First-principles data

At the DFT (r2SCAN) level, CaWN$_{2}$ [P6$_{3}$/mmc] shows an electron effective mass of 0.46 m_e. According to DFT-LDA, RhPdAs [Pnma] (compare: mixture) has a calculated band gap in LDA of 0.00 eV. According to DFT (PBE), body-centered cubic Li (P = 2 GPa) has a bulk modulus of 20 GPa. Measurements on Li (Im-3m) at ambient pressure find a bulk modulus of 11.6 GPa (experimental value quoted from Kittel's table). According to DFT-LDA, the (110) surface of CdZnSb$_{4}$ [F222] (d$_{slab}$ = 4.6 Å) has a surface ionization energy of 4.23 eV. According to DFT (r2SCAN), InAlO$_{3}$ [R3] has an electron effective mass of 0.31 m_e. At the DFT (r2SCAN) level, BaC$_{6}$ [P6$_{3}$/mmc] shows a bulk modulus of 145 GPa. At the DFT (r2SCAN) level, MgMn$_{2}$N$_{2}$ [C2/m] shows a magnetic moment of 0.00 μB/atom. At the DFT (r2SCAN) level, La$_{2}$TcO$_{5}$ [P2$_{1}$/m] shows a magnetic moment of 0.00 μB/atom.